formula & method & cell volume [Å³] \\
\hline
PrInAu2 (Fm-3m, Z = 4, diffraction) & experiment & 351 \\
H6AuC3SIN2 (P21/c, Z = 4, 173 K, diffraction) & experiment & 743 \\
AuMgSn (filled zinc blende type, F-43m, 12 atoms per cell) & experiment & 263 \\
BiFeO3 (rhombohedral perovskite, R3c, hexagonal axes, Z = 6, powder, calcined at 840 C, multiphase sample, XRD Rietveld) & experiment & 373 \\
PrO2 (Fm-3m, 12 atoms per cell, powder, X-ray diffraction) & experiment & 157 \\
KHC4O4F2 (Pbcm, 48 atoms per cell, 120 K, diffraction) & experiment & 577 \\
MgSiO3 (P21/c, Z = 8, diffraction) & experiment & 424 \\
Pr2C(NO)2 (P-3m1, Z = 1, powder X-ray diffraction) & experiment & 110 \\
C5H11N2O5 (C2, 92 atoms per cell, 130 K, diffraction) & experiment & 803 \\
LiCu2Si (Fm-3m, Z = 4, diffraction) & experiment & 193 \\
TiTc (Pm-3m, Z = 1, diffraction) & experiment & 30 \\
IrO2 (P42/mnm, Z = 2, powder, from Ir-Ir distances fitted to Ir L3-edge EXAFS) & experiment & 64 \\
BaAl9Fe2 (P6/mmm, Z = 1, single crystal, 295 K, single-crystal XRD) & experiment & 219 \\
Ca4Al6O13 (sodalite type, I-43m, 46 atoms per cell, single crystal, X-ray diffraction) & experiment & 696 \\
DyTl (Pm-3m, Z = 1, diffraction) & experiment & 52 \\
CaV3O7 (Pnma, 44 atoms per cell, diffraction) & experiment & 575 \\
WS2 (3R, R3m, hexagonal axes, 9 atoms per cell) & experiment & 160 \\
C18H18N8Pd (P-1, 45 atoms per cell, 293 K, diffraction) & experiment & 437 \\
Ba5(MnO4)3Cl (apatite, P63/m, Z = 2) & experiment & 737 \\
Re (hcp, P63/mmc, 2 atoms per cell, 300 K) & experiment & 29 \\
TlF (Pma2, 8 atoms per cell, diffraction) & experiment & 173 \\
MnP4 (P-1, 10 atoms per cell, diffraction) & experiment & 146 \\
BaTiO3 (cubic perovskite, Pm-3m, Z = 1, approximate) & experiment & 64 \\
DyAu2Si2 (ThCr2Si2 type, I4/mmm, 10 atoms per cell, X-ray powder diffraction) & experiment & 181 \\
ZnO (P63mc, Z = 2) & experiment & 48 \\
Ti2N (tetragonal ordered, I41/amd, 12 atoms per cell, annealed at 800 K) & experiment & 151 \\
LaPt2Si2 (CaBe2Ge2-type tetragonal, P4/nmm, Z = 2, powder X-ray diffraction) & experiment & 180 \\
Mg2SnO4 (spinel, Fd-3m, 56 atoms per cell, quenched from 900 C) & experiment & 644 \\
Na2AlSi3HO9 (P-1, 32 atoms per cell, diffraction) & experiment & 399 \\
EuFe2As2 (ThCr2Si2-type tetragonal, I4/mmm, Z = 2, single crystal, powder x-ray diffraction) & experiment & 185 \\
PrAgAs2 (Pnma, Z = 4, diffraction) & experiment & 345 \\
Cs3AuO2 (P21/c, Z = 12, diffraction) & experiment & 2080 \\